Calculated properties

* tantalum antimonide (TaSb2) [No. 12]: r2SCAN energy above the hull (EAH) 0.0 meV/atom, cohesive energy 4.53 eV/atom, electronic DOS g(EF) 0.11 per eV per atom, γ_bare 0.81 mJ/(mol K²), mass density 10.33 g/cm3, formation energy with SOC -0.180 eV/atom [experiment: Sommerfeld coefficient 1.2 mJ/(mol K²) (below 10 K, from the heat capacity, on a single crystal)]
* BaSn(PO4)2 [P-3]: r2SCAN vibrational entropy at 50 K 20 J/(mol K), vibrational entropy at 100 K 66 J/(mol K), vibrational entropy at 200 K 152 J/(mol K), vibrational entropy at 298 K 224 J/(mol K), vibrational entropy at 600 K 386 J/(mol K), vibrational entropy at 1000 K 526 J/(mol K)
* GeHfS [No. 129]: r2SCAN isochoric molar heat capacity at 50 K 15.6 J/(mol K), isochoric molar heat capacity at 100 K 41.1 J/(mol K), isochoric molar heat capacity at 200 K 62.7 J/(mol K), isochoric molar heat capacity at 298 K 69.0 J/(mol K), isochoric molar heat capacity at 600 K 73.2 J/(mol K), isochoric molar heat capacity at 1000 K 74.4 J/(mol K)
* Ti-Nb-Mo compound TiNbMo6 [No. 123]: r2SCAN energy above the hull (EAH) 25 meV/atom, cohesive energy 5.72 eV/atom, electronic DOS g(EF) 0.57 per eV per atom, γ_bare 10.72 mJ/(mol K²), mass density 9.39 g/cm3
* amorphous Co63Ti14Ta12Fe11: r2SCAN (remark: a learned potential made the glass; some cells are partly ordered) vibrational entropy (300 K) 3.79 k_B per atom, vibrational zero-point energy 34.1 meV/atom
* yttrium scandium nitride (YScN2) [No. 166]: r2SCAN isochoric molar heat capacity at 50 K 6.8 J/(mol K), isochoric molar heat capacity at 100 K 29.2 J/(mol K), isochoric molar heat capacity at 200 K 63.6 J/(mol K), isochoric molar heat capacity at 298 K 79.6 J/(mol K), isochoric molar heat capacity at 600 K 94.0 J/(mol K), isochoric molar heat capacity at 1000 K 97.6 J/(mol K)
* Y-Hf-Rh compound Y5HfRh6 [No. 71]: r2SCAN energy above the hull (EAH) 10 meV/atom, cohesive energy 5.84 eV/atom, electronic DOS g(EF) 0.52 per eV per atom, γ_bare 14.8 mJ/(mol K²), mass density 8.81 g/cm3, formation energy with SOC -0.876 eV/atom
* Ba-Sr-La-In compound BaSr2LaIn4 [No. 166]: r2SCAN energy above the hull (EAH) 44 meV/atom, cohesive energy 2.94 eV/atom, electronic DOS g(EF) 0.68 per eV per atom, γ_bare 12.80 mJ/(mol K²), mass density 5.56 g/cm3
* strontium iron titanium oxide (Sr6FeTi3O14) [No. 99]: r2SCAN+U energy above the hull (EAH) 3 meV/atom, electronic DOS g(EF) 0.03 per eV per atom, γ_bare 1.7 mJ/(mol K²), mass density 5.12 g/cm3
* yttrium thorium boride (YThB5) [No. 14]: PBEsol, quasi-harmonic to first order, at constant pressure, with the electrons' part, if any constant-pressure heat capacity at 300 K calculated with PBEsol 116.2 J/(mol K)
* silver mercury tin telluride (Ag2HgSnTe4) [No. 121]: r2SCAN+rVV10 energy above the hull (EAH) 20 meV/atom, cohesive energy 2.71 eV/atom, electronic DOS g(EF) 0.009 per eV per atom, γ_bare 0.16 mJ/(mol K²), mass density 6.51 g/cm3, formation energy with SOC -0.140 eV/atom
* Y-Zn compound YZn5 [No. 191]: r2SCAN energy above the hull (EAH) 0.0 meV/atom, cohesive energy 2.26 eV/atom, electronic DOS g(EF) 0.30 per eV per atom, γ_bare 4.20 mJ/(mol K²), mass density 6.95 g/cm3